Table 6. Ionization energy of some elements
Element	IE (eV)
copper	7.73
zinc	9.39
gallium	6.00
germanium	7.90
arsenic	9.79
selenium	9.75
bromine	11.81
krypton	14.00
rubidium	4.18
strontium	5.69